DFT results

Calculations on triclinic Te₂O₃F₂ (space group #2) with GW (G0W0 from r2SCAN) yield a theoretical bandgap of 5.34 eV.
Calculations on Te at the Sb position (Te_Sb) in orthorhombic antimony triselenide (on the 4c site with fractional coordinates (0.03, 0.25, 0.17)) with r2SCAN+rVV10 with HSE06 band edges (remark: further charges may be stable) yield a (-/+) charge transition level above the VBM of 0.81 eV and a (-/+) charge transition level below the CBM of 0.60 eV.
With r2SCAN, we obtain for monoclinic K₃Bi₅(PO₄)₆ (space group #15) an E above hull of 0.0 meV atom⁻¹, a cohesive energy of 4.88 eV atom⁻¹, a density of 5.44 g/cm3 and a SOC-corrected formation energy of -2.106 eV atom⁻¹.
Calculations on MnFe4Co15 (space group P4/mmm) with SOGGA yield a total magnetic moment per atom of 1.86 μB/atom.
Calculations on a dilute Y impurity in theta-copper dialuminide with r2SCAN (remark: it replaces Al; with a chemical potential of 0.0 eV for the replaced atom) yield a dissolution energy from the elemental solute of -0.79 eV.
With r2SCAN, we obtain for HfZr4C4 (space group I4/m) a theoretical SOC-corrected band gap of 0.00 eV.
Calculations on TaCoP (space group Pnma) with r2SCAN yield a 5d-projected local density of states at the Fermi level per eV per tantalum atom of 0.56, a 3d-projected local density of states at the Fermi level per eV per cobalt atom of 0.57 and a 3p-projected local density of states at the Fermi level per eV per phosphorus atom of 0.079.
Calculations on hexagonal lithium iodide (LiI) (space group #194) with r2SCAN+rVV10 yield a formation energy per atom of -1.36 eV atom⁻¹. Experimentally, LiI (cubic, Fm-3m) has a formation enthalpy of -270.3 kJ/mol (298 K).
With r2SCAN+rVV10, we obtain for rhombohedral KNa₂BiBr₆ (space group #146) a K-site V_zz of 0.61 ×10²¹ V/m², an EFG asymmetry (K) of 0.00, a modulus of the potassium nuclear quadrupole coupling e²Qq/h of 0.884 MHz, a maximum potassium nuclear quadrupole resonance (NQR) frequency of 0.442 MHz, a Bi-site V_zz of -1.90 ×10²¹ V/m² and an EFG asymmetry (Bi) of 0.00.
With BEEF-vdW, we obtain for hexagonal Ca₂Cu₂PAs (space group #187) (+1.6% strain applied along the [11̄00] axis) a cell volume per atom of 20.0 Å^3/atom.
With r2SCAN, we obtain for cubic Re₂Co₂₁B₆ (space group #225) a cell volume per atom of 9.6 Å^3/atom. Experiment gives Re2Co21B6 (Fm-3m) a volume of 10.02 Å³/atom (diffraction).
With r2SCAN+D3(BJ), we obtain for rhombohedral strontium indate (SrIn₂O₄) (space group #166) a cell volume per atom of 15.8 Å^3/atom. When SrIn2O4 (Pnma) is measured, the volume is 13.10 Å³/atom (diffraction).
With PBEsol, we obtain for tetragonal Ti₄Mn₃Fe (space group #139) (-1.6% strain applied along the [001] axis) a cell volume per atom of 12.5 Å^3/atom.
With r2SCAN+rVV10 shifted to the HSE06 gap, we obtain for triclinic Li₂HgGa₂Cl₆ (space group #2) a direct optical absorption onset E_onset at 1 μm⁻¹ of 4.06 eV, a theoretical absorption onset relative to the band gap of 0.19 eV, a direct optical absorption onset E_onset at 10 μm⁻¹ of 4.17 eV, a direct-transition absorption coefficient α(589 nm) of 0.00 per μm and a maximum theoretical PV efficiency for a 0.5-micrometer-thick absorber (direct absorption only) of 0.0 %.
Calculations on orthorhombic Ca₂PtCuAl₄ (space group #38) with r2SCAN yield an average Bader charge of Ca of 1.36 e, an average Bader charge of Pt of -3.89 e, an average Bader charge of Cu of -2.44 e and an average Bader charge of Al of 0.90 e.
With r2SCAN, we obtain for antiperovskite Sc₃InN (-3% strain applied along the [111] axis) a cell volume per atom of 17.3 Å^3/atom. When unstrained Sc3InN (Pm-3m) is measured, the volume is 17.60 Å³/atom (diffraction).
Calculations on Cd31SnSe24S8 (space group P1) with HSEsol yield a total magnetic moment per atom of 0.00 μB/atom.
With r2SCAN, we obtain for HfNb5C4 (space group C2/m) (remark: metallic, and in good metals electrons carry most of the heat) a Pugh's ductility index (B/G) of 2.02, a longitudinal speed of sound of 6.73 km/s, a transverse wave speed c_T of 3.68 km/s, an average sound velocity of 4.10 km/s, a Debye characteristic temperature of 514 K and a minimum lattice thermal conductivity κ_min of 1.4 W/(m·K).
Calculations on a freestanding sheet of nickel(II) telluride (NiTe) (bilayer, 0° twist, Te atop Ni) with LDA yield a N(E) within ~0.2 eV of E_F of 0.801 states/eV per atom.
Calculations on orthorhombic MgMnO(AsO₄) (space group #19) with r2SCAN+U yield an occupation n_2p per O atom of 5.1 and a normalized first moment of the occupied O 2p projected density of states about the VBM of -3.53 eV.
With r2SCAN+U, we obtain for monoclinic Sr₂TiMoO₆ (space group #12) (remark: has imaginary modes; without LO-TO splitting) a highest-frequency Γ mode without LO–TO splitting of 811 1/cm.
With r2SCAN and HSE06, we obtain for monoclinic InRuO₄ (space group #14) a static k value of 27.8.
Calculations on triclinic Ag₅Al₄ (space group #2) with r2SCAN yield an average Bader charge of Ag of -0.57 e and an average Bader charge of Al of 0.71 e.
With a thermal average over PBEsol's bands (fitted to HSE06's, with spin-orbit coupling), we obtain for tetragonal MgBeTe₂ (space group #122) a HSE06 conductivity effective mass of electrons of 0.387 m0.